compound; space group; theory; result; experimental value
Ti6Sn2O; No. 225; PBEsol+DMFT; Sommerfeld coefficient 48.645 mJ/(mol K²); -
inverse spinel zinc orthostannate (Zn2SnO4); No. 74; r²SCAN; "average atomic volume at room temperature 11.71 Å^3/atom; density ρ at room temperature 6.35 g/cc; bulk modulus without zero-point or thermal effects 162 GPa; bulk modulus of elasticity at 0 K 158 GPa; bulk modulus of elasticity at room temperature 156 GPa; isobaric heat capacity at room temperature 139.3 J/(mol K)"; "Zn2SnO4 (inverse cubic spinel, Fd-3m): bulk modulus = 150 GPa (300 K, high-pressure synchrotron powder XRD); Zn2SnO4 (spinel, Fd-3m): density = 6.393 g/cm³ (X-ray density)"
Ag3Bi3InSe8; No. 166; r²SCAN+rVV10; "E_hull 15 meV per atom; cohesive energy (E_coh) 3.13 eV/atom; N(E_F) 0.28 per eV per atom; bare electronic specific heat coefficient γ 9.9 mJ/(mol K²); crystallographic density D_x 7.52 g/cc; energy of formation including the spin-orbit interaction -0.319 eV/atom"; -
LaYMn2Co2P4; No. 21; PBEsol+DMFT; Sommerfeld coefficient 14.28 mJ/(mol K²); -